DFT results

- cubic Li3Cu [Pm-3m]: PET-OMat-S (machine-learned potential) K_0 21 GPa
- HfNbCN [P3m1]: MACE-MPA-0 (machine-learned potential) lowest zone-center optical phonon frequency (negative if imaginary) 148.9 cm^-1
- tetragonal AcOBr [P4/nmm]: hybrid DFT (HSE06) calculated smallest direct gap 5.46 eV
- tetragonal LaSi2TaO8 [I-4m2], (100)-oriented surface, 6.9 Å thin film: HSE06@PBE surface ionization energy 8.42 eV
- orthorhombic CsRbO [Pnma]: DFT (r2SCAN) ρ 4.50 g/cm^3, formation energy with respect to competing phases 14 meV per atom, cohesive energy E_c 2.50 eV/atom
- Cd2CSe2Br4 [P2/m]: r2SCAN+rVV10 ΔE_f -0.45 eV/atom
- LiSb [P4/mmm]: r2SCAN, for the best-conducting or the mean polarisation lowest plasmon excitation energy (polarization-averaged or polarized along the best-conducting direction) 3.83 eV
- Sr3Bi2Fe2O9 [Imm2]: DFT (r2SCAN) ρ 6.45 g/cm^3, formation energy with respect to competing phases 49 meV per atom, cohesive energy E_c 4.91 eV/atom, density of states at the Fermi energy 0.20 per eV per atom
- rhombohedral Ca2MnWO6 [R3]: r2SCAN+U ρ 5.58 g/cm^3, formation energy with respect to competing phases 25 meV per atom
- orthorhombic LuTi2Si [Cmcm]: DFT (r2SCAN) ρ 6.56 g/cm^3, formation energy with respect to competing phases 20 meV per atom, cohesive energy E_c 5.12 eV/atom, density of states at the Fermi energy 0.72 per eV per atom
- monoclinic CdZn2Se3 [Cc], spin polarisation off: r2SCAN+rVV10 ρ 5.48 g/cm^3, cohesive energy E_c 2.92 eV/atom
- spinel MgCr2O4: DFT (r2SCAN) calculated smallest direct gap 2.79 eV [measured: MgCr2O4 (Fd-3m): band gap 3.47 eV (nanostructure, UV-vis absorbance)]